| compound | space group | system | method | remark | highest-frequency Γ mode without LO–TO splitting [cm^-1] | lab value |
|---|---|---|---|---|---|---|
| Re3Os | Pm-3n | - | PET-OMat-S (machine-learned potential) | without LO-TO splitting | 243 | - |
| stibnite (Sb2S3) | - | - | r²SCAN+rVV10 | without LO-TO splitting | 343 | - |
| SnSi5 | I-4m2 | - | GFN1-xTB (tight binding) | without LO-TO splitting | 455 | - |
| Lu3InP | Pm-3m | - | PBEsol | without LO-TO splitting | 421 | - |
| Na2O | Fm-3m | at 5 GPa | PBEsol | without LO-TO splitting | 336 | - |
| GaAlP2 | P3m1 | external pressure of 2 GPa | PBEsol | without LO-TO splitting | 448 | - |
| B3N2P | I-4m2 | - | MACE-MPA-0+D3(BJ) (machine-learned potential) | doubtful: it relaxed to a cell whose proportions differ from the given one's by over 8%; without LO-TO splitting | 767 | - |
| ThCo2 | Fd-3m | - | PBEsol | without LO-TO splitting | 254 | - |
| Heusler MgNi2In | - | - | PBEsol | without LO-TO splitting | 288 | - |
| TiWC | P3m1 | - | PET-OMat-S (machine-learned potential) | without LO-TO splitting | 672 | - |
| KY(CO3)2 | P312 | - | r²SCAN | without LO-TO splitting | 1437 | - |
| TiAgGa2 | P-6m2 | - | PET-OMat-S (machine-learned potential) | without LO-TO splitting | 273 | - |
| CaPbHgO4 | P2/m | - | r²SCAN | without LO-TO splitting | 532 | - |
| Re3Ga | Pm-3n | - | PBEsol | without LO-TO splitting | 243 | - |
| wurtzite ZnTe | P63mc | at 4.5 GPa | PBEsol | without LO-TO splitting | 206 | ZnTe (F-43m) at ambient pressure: highest zone-centre phonon 176.8 cm⁻¹ (inelastic neutron scattering at room temperature) |
| galena (PbS) | - | - | PBEsol | without LO-TO splitting | 74 | highest zone-centre phonon 65.04 cm⁻¹ (300 K, zone-centre TO phonon) |
| beta-Li3N | P63/mmc | - | PBEsol | without LO-TO splitting | 618 | - |
| ScSn3Cl9 | R-3 | - | r²SCAN+rVV10 | without LO-TO splitting | 314 | - |
| NbIr2Al | P4/mmm | - | PBEsol | without LO-TO splitting | 361 | - |
| Ca2PbN2 | I4/mmm | - | PET-OMat-S (machine-learned potential) | without LO-TO splitting | 489 | - |
| Na2Zn | I4/mcm | - | SevenNet-0 (machine-learned potential) | without LO-TO splitting | 172 | - |
| B3 AlAs | - | (110) plane strained biaxially by +1.5% | GFN1-xTB (tight binding) | without LO-TO splitting | 329 | unstrained AlAs (zinc blende, F-43m): highest zone-centre phonon 363 cm⁻¹ (Raman) |
| HfWRuC | P-6m2 | - | PBEsol | without LO-TO splitting | 662 | - |
| 2H-Si | - | external pressure of 4 GPa | PBEsol | without LO-TO splitting | 524 | Si (4-layer polytype, P63/mmc) at ambient pressure: highest zone-centre phonon 516 cm⁻¹ (powder, Raman at room temperature) |
| rock-salt ScN | Fm-3m | (001)-plane biaxial strain: +2.25%, cell clamped out of plane | SevenNet-l3i5 (machine-learned potential) | without LO-TO splitting | 309 | ScN (Fm-3m): highest zone-centre phonon 340.7 cm⁻¹ (film, spectroscopic ellipsometry) |
| NiSi3P4 | I-42m | -1.5% biaxial strain in the (001) plane | PBEsol | without LO-TO splitting | 511 | - |
| antiperovskite Ti3InC | Pm-3m | - | PBEsol | without LO-TO splitting | 661 | - |
| NiZnSn2 | P-3m1 | -3% biaxial strain in the (0001) plane, other dimensions held | PBE | without LO-TO splitting | 226 | - |
| CdZnSSe | P3m1 | in the HgZnSSe lattice | PET-OMAD-S (machine-learned potential) | without LO-TO splitting | 313 | - |
| CsAgMoO4 | I-4 | - | r²SCAN | without LO-TO splitting | 890 | - |
| NiAsSe | P2_13 | - | PET-OMAD-S (machine-learned potential) | without LO-TO splitting | 245 | - |
| cubic Mg2Ge | - | - | PET-OMAD-S (machine-learned potential) | without LO-TO splitting | 249 | - |